First-principles data

With r2SCAN+rVV10 with HSE06 band edges, we obtain for Sb on Sn's site in Cu2CdSnTe4 [I-42m] an unpaired electron count at charge +1 of 0.00 and an unpaired electron count at charge 0 of 1. Calculations on a La₂Ru₂Tm₃(111) slab [#15] with GGA-PBEsol yield a γ_surf of 1.1 J/m2. With r²SCAN, we obtain for AlLiO₆PbSn [#146] an electron band mass of 0.33 m₀. With r²SCAN, we obtain for La₂OS₂ [#14] an electron band mass of 2.00 m₀. With HSE06, we obtain for a Ba₂O₁₀P₂U(100) slab [#12] (O-terminated, with Ba beneath, from the bulk band edges) a surface IP of 7.9 eV. Calculations on Cu3Ag2Zn4 [C2/m] with r²SCAN yield a CIELAB lightness L* of 85, a CIELAB a* of 4, a colour coordinate b* of 9 and a CIELAB chroma of 10. Calculations on GeS₄Sn₂ [#8] with r2SCAN+rVV10 (remark: has imaginary modes) yield a most negative phonon frequency of -53 1/cm, a phonon cut-off frequency ν_max of 421 1/cm and a maximum ωLO(Γ) of 420 1/cm. Calculations on Ru₂YZn₃ [#191] with PBEsol+DMFT yield a maximum long-time d-shell magnetic moment in the paramagnetic phase of 0.168 Bohr magnetons, a largest instantaneous d-electron local moment of 1.441 Bohr magnetons and a m*/m_band of 1.171. With HSE06, we obtain for Ag₆Au₂Bi [#71] (+0.75% shear deformation between [100] and [001]) a calculated VBM–CBM gap of 0.0 eV. With GGA-PBEsol, we obtain for Al₂Fe₅ [#166] a Drude plasma energy ħω_p in the majority-spin channel of 3.6 eV, a majority-spin DOS at EF of 0.24 per eV per atom, an electron-phonon coupling strength in the majority-spin channel of 0.17, a transport EPC parameter in the majority spin channel of 0.18, a ħω_p (minority spin) of 1.4 eV and a minority-spin DOS at EF of 0.34 per eV per atom. Calculations on a neutral N interstitial in LaMnAl3 [Pm-3m] (40-atom cell) with N12 yield a DOS within ~0.4 eV of EF of 0.372 states/eV per atom. With r2SCAN+rVV10, we obtain for Ba6Hf5S16 [I4/mmm] a shear modulus of 41.8 GPa, an elastic modulus (E) of 106 GPa, a Poisson's ratio of 0.27, a D_calc of 5.42 g/cc, a bulk modulus under hydrostatic loading of 76.1 GPa and a universal anisotropy of 0.45. Calculations on BiI₄Li [#10] with r2SCAN+rVV10 yield a 46 component of the elastic stiffness tensor in Voigt notation of -1.1 GPa. Calculations on Br₃CdCl₃RbY [#1] with GGA-PBEsol yield a transverse sound velocity vt of the polycrystalline aggregate of 1.198 km s⁻¹ and a θD^el of 123.2 K. Calculations on cubic SnTiO3 [Pm-3m] (started as Pm-3m) with r²SCAN yield a calculated VBM–CBM gap of 1.3 eV. Experimentally, SnTiO3 (R-3) has a band gap of 1.82 eV (powder, diffuse reflectance). With r2SCAN+rVV10 shifted to the HSE06 gap, we obtain for As₂Ca₃ [#167] a static refractive index n(0) of 2.65, an electronic contribution to the dielectric constant of 7.02, an index of refraction n for 589 nm light of 3.25, a Δn(λ → ∞) of 0.100, a Δn(589 nm) of 0.293 and a lowest photon energy with direct absorption coefficient α_dir ≥ 1 μm⁻¹ of 1.96 eV. Calculations on C₂TiV [#166] with r²SCAN yield an absorption cross section per unit volume of a small sphere in water from 400 to 700 nm of 9.5 μm²/μm³ and an absorption cross section per unit volume of a small sphere in water from 700 to 1350 nm of 7.3 μm²/μm³. Calculations on Ag₆Mg₅Sc [#71] with r²SCAN yield an Im ε_inter at ħω = 0.5 eV of 121, an Im ε_inter at ħω = 0.75 eV of 62, an Im ε_inter at ħω = 1 eV of 48, an Im ε_inter at ħω = 1.25 eV of 32, an Im ε_inter at ħω = 1.5 eV of 22 and an Im ε_inter at ħω = 2 eV of 12. With r²SCAN, we obtain for IrLaRuSi₂ [#119] an Im ε_inter at ħω = 3 eV of 12 and an Im ε_inter at ħω = 5 eV of 11. With r²SCAN, we obtain for Co₂N₅TaZr₂ [#8] a formation energy of -1.1 eV per atom. With r2SCAN+rVV10, we obtain for NaF (001) with a Sn (100) overlayer (remark: this method failed a lab check: a work of adhesion's change between two substrates) a work of separation W_sep of 0.27 J/m2, a work of adhesion (capped at twice the metal surface energy) of 0.27 J/m2 and an equilibrium contact angle of 123 °. Calculations on C₂CoTh [#38] with r²SCAN yield an absolute value of the nuclear quadrupole coupling constant of cobalt of 44.8 MHz, a Co NQR frequency ν_NQR (highest line) of 9.59 MHz, a carbon electric field gradient (Vzz) of -1.82 ×10²¹ V/m² and a ηQ(C) of 0.83. Calculations on Cl₄CsK₂Tl [#10] ((001) in-plane biaxial strain of +1.6%) with GGA-PBEsol (remark: without LO-TO splitting) yield a maximum zone-center phonon frequency (no LO-TO splitting) of 151 1/cm. With DD-RSH-CAM, we obtain for Ag substituting for Hf (AgHf) in baddeleyite-type HfO₂ a (0/+1) CTL above the VBM of 0.62 eV, a (0/+1) CTL below the CBM of 6.25 eV, a (-1/0) CTL above the VBM of 1.56 eV, a (-1/0) CTL below the CBM of 5.31 eV, a (-2/-1) CTL above the VBM of 2.31 eV and a (-2/-1) CTL below the CBM of 4.56 eV. Calculations on Mg substituting for La (MgLa) in orthorhombic GaLaO₃ (in the growth environment that most promotes this defect) with r2SCAN with HSE06 band edges yield a midgap formation energy of 1.25 eV. Calculations on FeCo3 [Immm] with r²SCAN yield a 11 component of the elastic stiffness tensor in Voigt notation of 293 GPa, a 12 component of the elastic stiffness tensor in Voigt notation of 153 GPa, a 13 component of the elastic stiffness tensor in Voigt notation of 159 GPa, a 22 component of the elastic stiffness tensor in Voigt notation of 377 GPa, a 23 component of the elastic stiffness tensor in Voigt notation of 72.9 GPa and a 33 component of the elastic stiffness tensor in Voigt notation of 378 GPa. Calculations on the 119Sn nuclear gamma resonance (NGR) spectrum of Cu₄Sn₂Sr [#140] with r²SCAN yield a Sn isomer shift relative to CaSnO₃ or SnO₂ of 1.60 mm/s, a tin quadrupole splitting Δ of 0.67 mm/s, a tin electric field gradient (Vzz) of -8.11 ×10²¹ V/m² and a ηQ(Sn) of 0.05. Calculations on 2H-CuO₂Y with r2SCAN+U yield a D_calc of 4.99 g/cc. With r²SCAN, we obtain for Cu₃Ni₅Zn₃ [#1] a formation energy of -0.1 eV per atom. With r2SCAN+D3(BJ)-ATM, we obtain for Pt substituting for Pd (site 2 of 4) in Y2Pd9Te [P4/mmm] (1 in 36) a DOS within ~0.4 eV of EF of 0.502 states/eV per atom. Calculations on Li₃Mg₂O₆Ru [#12] with r²SCAN yield a ⟨μ_spin(Ru)⟩ including induced moments of 3 Bohr magnetons. With r2SCANh, we obtain for As₃₁AuGe₈Si₈Zn₁₆ [#1] a calculated band gap in the presence of spin-orbit coupling of 0.94 eV and an energy above the lowest-energy combination of other phases of 19 meV per atom.